- CoH6C4O6 (P212121, 68 atoms per cell, 173 K, diffraction): volume of the conventional unit cell (experimental) 618.5 Å³
- PtPb4 (P4/nbm, 10 atoms per cell): volume of the conventional unit cell (experimental) 264.8 Å³
- YbPtSn (P-62m, 9 atoms per cell, single crystal, single-crystal X-ray diffraction): volume of the conventional unit cell (experimental) 185.3 Å³
- MnS (wurtzite, P63mc, 4 atoms per cell, red form): volume of the conventional unit cell (experimental) 88.06 Å³
- FeRh2S4 (spinel, Fd-3m, Z = 8, impure sample): volume of the conventional unit cell (experimental) 941.2 Å³
- UO2F2 (R-3m, hexagonal axes, Z = 3, diffraction): volume of the conventional unit cell (experimental) 240.4 Å³
- TaAs (body-centred tetragonal, I41md, Z = 4, earlier structural studies): volume of the conventional unit cell (experimental) 137.7 Å³
- H16C4SN10O6 (P-1, Z = 2, 120 K, diffraction): volume of the conventional unit cell (experimental) 663.3 Å³